{"compound": "indium tin vanadium bromide InSnVBr6", "space_group": "P312", "method": "r2SCAN+U+rVV10", "EFG V_zz (V) [×10²¹ V/m²]": -0.39, "vanadium electric field gradient (EFG) asymmetry parameter": 0.01, "absolute value of eQV_zz/h at the vanadium nucleus [MHz]": 0.497, "highest V NQR frequency [MHz]": 0.106, "EFG V_zz (Br) [×10²¹ V/m²]": -22.2, "bromine electric field gradient (EFG) asymmetry parameter": 0.56}
{"compound": "TaNbCr3Co intermetallic", "space_group": "P2/m", "method": "DFT (r2SCAN)", "remark": "doubtful", "average volume per atom [A^3/atom]": 13.5}
{"compound": "K2Zn3SiAs4", "space_group": "C222", "method": "hybrid DFT (HSE06)", "calculated E_g^dir [eV]": 0.97, "calculated E_gap with SO coupling [eV]": 0.90}
{"compound": "V2RuPd6", "space_group": "C2/m", "method": "DFT (r2SCAN)", "V 3d electron count per atom (filled states)": 3.7, "barycentre of the filled part of the V 3d band referenced to the Fermi energy [eV]": -2.07, "Ru 4d electron count per atom (filled states)": 7.3, "barycentre of the filled part of the Ru 4d band referenced to the Fermi energy [eV]": -2.78, "Pd 4d electron count per atom (filled states)": 9.2, "barycentre of the filled part of the Pd 4d band referenced to the Fermi energy [eV]": -3.23}
{"compound": "rubidium manganese rhodium chloride RbMnRhCl6", "space_group": "P312", "method": "hybrid DFT (HSE06)", "max abs(m) in Mn atomic spheres [μ_B]": 4.49}
{"compound": "PuPt2In7 intermetallic", "space_group": "I4/mmm", "system": "(0 0 1) slab, top layer PuIn, then 2 In", "method": "DFT (r2SCAN)", "electron work function [eV]": 2.82}
{"compound": "dysprosium manganite (DyMnO3)", "space_group": "Pnma", "method": "r2SCAN+U", "remark": "4f levels left out", "ΔE_hull [meV per atom]": 0.0, "ρ_calc [g/cm^3]": 7.79, "non-4f contribution to the total magnetic moment [μB per formula unit]": 4}
{"compound": "Dy5B2C5", "space_group": "P4/ncc", "method": "DFT (r2SCAN)", "shear modulus G [GPa]": 77.8, "modulus of elasticity in tension [GPa]": 192, "ν": 0.23, "ρ_calc [g/cm^3]": 8.37, "bulk modulus of elasticity [GPa]": 119, "universal anisotropy factor A_U": 0.25}
{"compound": "nitryl fluoride (NO2F)", "space_group": "Cmcm", "system": "(1 1 1) slab", "method": "r2SCAN+rVV10", "γ_surf [J/m2]": 0.11}
{"compound": "sodium strontium bismuth fluoride Na2SrBiF", "space_group": "P4/mmm", "method": "PET-MAD-S 1.6 (machine-learned potential)", "lowest zone-center optical phonon frequency (negative if imaginary) [cm-1]": 67.75}
{"compound": "magnesium telluride (MgTe)", "space_group": "R3m", "method": "hybrid DFT (HSE06)", "calculated E_g^dir [eV]": 2.32, "observed": "MgTe (F-43m): band gap = 3.6 eV"}
{"compound": "potassium copper antimonide K2CuSb", "space_group": "Cmcm", "method": "r2SCAN+rVV10", "EFG V_zz (K) [×10²¹ V/m²]": -0.82, "potassium electric field gradient (EFG) asymmetry parameter": 0.40, "absolute value of eQV_zz/h at the potassium nucleus [MHz]": 1.19, "highest K NQR frequency [MHz]": 0.612, "EFG V_zz (Cu) [×10²¹ V/m²]": -8.09, "copper electric field gradient (EFG) asymmetry parameter": 0.03}